Simulation summary

## ZrGeO4 (Cmmm), at 4 GPa
N12 results
volume: 10.7 Å³/atom
observed: ZrGeO4 (I41/a) at ambient pressure: volume = 10.41 Å³/atom (diffraction)